Simulation summary

Formula & Space group & Case & Functional & Remark & Result & expt. \\
\hline
monoclinic zirconium dioxide & - & complex of a C substitutional on O and a Ta substitutional on Zr & r²SCAN & - & (5+/-) transition level above the valence band 1.92 eV & - \\
hexagonal Hf2Mn3Al & P63/mmc & - & r²SCAN & - & mean Bader atomic volume of hafnium 16.2 Å^3; mean Bader atomic volume of manganese 16.9 Å^3; mean Bader atomic volume of aluminum 14.3 Å^3 & - \\
tetragonal LiYbNb2O6F & I-4m2 & - & r²SCAN & - & theoretical energy gap 0.0 eV & - \\
C-type scandia & - & interstitial Al & HSE06 & - & (3+/+) transition level above the valence band 4.59 eV; (3+/+) transition level below the conduction band 1.13 eV; (+/0) donor level above the valence band 4.70 eV; donor ionization energy (+/0) 1.02 eV; acceptor ionization energy (0/-) 5.25 eV; (0/-) acceptor level below the conduction band 0.47 eV & - \\
Heusler FeCo2Ga & - & - & SOGGA & - & ΔEf -0.3 eV atom⁻¹ & formation enthalpy = -103.2 kJ/mol (powder, 298 K, high-temperature direct synthesis calorimetry) \\
BaSrTi2N4 & P4mm & - & r²SCAN & - & incompressibility 118 GPa & - \\
In3GaF6 & Fmmm & - & r²SCAN shifted to the HSE06 gap & - & index of refraction along a at a wavelength of 589 nm 3.50; index of refraction along b at a wavelength of 589 nm 2.09; refractive index along the c axis at 589 nm 2.20 & - \\
La6InBi2Te3 & C2/m & - & r²SCAN+rVV10 & - & Te-5s N(EF) per eV per Te atom 0.003; Te-5p N(EF) per eV per Te atom 0.053 & - \\
monoclinic UO2(H2PO2)2·H2O & P21/c & - & r²SCAN+rVV10 & - & valence-band separation Ev1 − Ev2 0.01 eV & - \\
orthorhombic Nb3Mo2Rh & Cmmm & - & r²SCAN & - & unscreened plasma frequency 3.37 eV; √⟨v_F²⟩ 3.69 ×10⁵ m/s; electrical resistivity times electron MFP 18.2 ×10⁻¹⁶ Ω m²; min. plasma freq. 3.10 eV; maximum Drude plasma frequency 3.60 eV; ρλ along the most favorable axis 16.7 ×10⁻¹⁶ Ω m² & - \\
monoclinic YBi3Mo2O12 & C2/c & - & HSE06 & - & theoretical lowest direct bandgap 3.97 eV; theoretical band gap including spin-orbit coupling 3.75 eV; theoretical spin-orbit-corrected direct band-gap energy 3.78 eV & - \\
Sr2MnWO6 & I4/m & - & PBEsol & not the ground state & frequency of the lowest Γ-point optical mode (negative values denote imaginary frequencies) 29.15 1/cm & - \\
hexagonal KSnAs & P63mc & holes & HSE06 with spin–orbit coupling & - & S at carrier concentration 1e+18 cm⁻³ and T = 600 K 528 μV K⁻¹; S at carrier concentration 1e+19 cm⁻³ and T = 600 K 332 μV K⁻¹; S at carrier concentration 1e+20 cm⁻³ and T = 600 K 153 μV K⁻¹; S at carrier concentration 1e+21 cm⁻³ and T = 600 K 36 μV K⁻¹ & - \\
NH4Ti(C2O4)2·2H2O & P6422 & - & r²SCAN+U+rVV10 & - & ΔEf -1.3 eV atom⁻¹ & - \\
cubic Ti3PtN & Pm-3m & - & r²SCAN & - & Re εr at 633 nm wavelength 4.5; imaginary relative permittivity (2nk) at 633 nm 27 & - \\
orthorhombic Na2Mg2NiH6(110) & Pnma & outermost layer NaH, subsurface NaMg2H2, from the bulk band edges & r²SCAN & - & VBM depth below vacuum 3.1 eV & - \\
monoclinic KTl3Np2Te6 & C2/m & - & r²SCAN+rVV10 & - & ΔEf -0.9 eV atom⁻¹ & - \\
cubic sodium phosphide & Fm-3m & - & r²SCANh & - & net spin moment 0.0 μ_B/atom & - \\
monoclinic V2P2O7 & C2/m & - & r²SCAN with spin–orbit coupling & - & MAE density 0.046 MJ/m³; magneto-crystalline anisotropy energy E_MCA 0.018 meV per magnetic atom & - \\
HfZr4C5 & C2/m & neutral C vacancy (site 1 of 3), 30-atom cell & PBEsol & - & DOS near EF (about ±0.4 eV) 0.180 states/eV per atom & - \\
tetragonal Fe2Al3(101) & I4/mmm & outermost layer a half layer of Al, subsurface Al and Fe & r²SCAN & - & perpendicular relaxation of the outermost aluminum atoms away from the slab's central plane -0.16 Å & - \\
triclinic Li2HgCl3I & P1 & - & r²SCAN & - & static dielectric constant κ 7 & - \\
half-Heusler ErPdBi & - & - & BEEF-vdW & - & rigidity modulus μ of the isotropic aggregate 34.5 GPa; isotropic modulus of elasticity E 89.7 GPa; ν_iso 0.302; elastic constant C11 116 GPa; elastic constant C12 55.3 GPa; elastic constant C13 55.3 GPa & Young's modulus = 110 GPa (half-Heusler, polycrystal, PEM) \\
tetragonal HfCrIr2 & P4/mmm & - & r²SCAN & - & unscreened plasma frequency 4.56 eV; √⟨v_F²⟩ 5.41 ×10⁵ m/s; electrical resistivity times electron MFP 14.0 ×10⁻¹⁶ Ω m²; min. plasma freq. 4.00 eV; maximum Drude plasma frequency 4.81 eV; ρλ along the most favorable axis 13.3 ×10⁻¹⁶ Ω m² & - \\
monoclinic Y2CoPdO6 & P21/c & - & r²SCAN+U & - & 4d orbital population per Y atom (occupied states) 1.2; occupied Y 4d band centre relative to the VBM -3.50 eV; 3d orbital population per Co atom (occupied states) 7.1; occupied Co 3d band centre relative to the VBM -2.76 eV; 4d orbital population per Pd atom (occupied states) 7.9; occupied Pd 4d band centre relative to the VBM -3.88 eV & - \\
Au4In4TeSe7 & Pm & - & MACE-MPA-0+D3(BJ) (machine-learned potential) & - & Hill shear modulus 8.51 GPa; Hill-averaged Young's modulus 23.06 GPa; highest phonon frequency at q = 0 for the cell used in the calculation 223.7 1/cm; energy of mixing ΔE_mix (reference states: AuInTe2 and AuInSe2, both in space group I-42m) 1.644 meV atom⁻¹; Poisson's ratio (Voigt–Reuss–Hill average) 0.355; aggregate compressional wave velocity VP 2.337 km/s & - \\
rhombohedral Y3ScO6 & R-3 & - & r²SCAN & - & constant-volume specific heat capacity at 298 K 0.486 J g⁻¹ K⁻¹ & - \\
tetragonal Ta5VMo4 & P4/mmm & - & r²SCAN & - & atomic volume 17 A^3/atom & - \\
monoclinic CaAu2(SO4)4 & C2/m & - & r²SCAN & - & hole effective mass along the b axis 4.6 m0; hole eff. mass (9° from a) 45 m0 & - \\
SnGe3Te4 & Pm-3m & - & LDA & - & highest phonon frequency at q = 0 for the cell used in the calculation 130.8 1/cm & - \\
monoclinic LaTlInYSe4 & P2/m & - & r²SCAN & - & ΔEf -1.6 eV atom⁻¹ & - \\
Ca0.5Pb0.5ZrO3/KNbO3 on LaAl0.5Y0.5O3(001) & - & - & a dielectric-dependent hybrid with spin–orbit coupling & - & VBM of Ca0.5Pb0.5ZrO3 relative to KNbO3 0.890 eV; theoretical band gap of Ca0.5Pb0.5ZrO3 4.307 eV; theoretical band gap of KNbO3 2.857 eV & - \\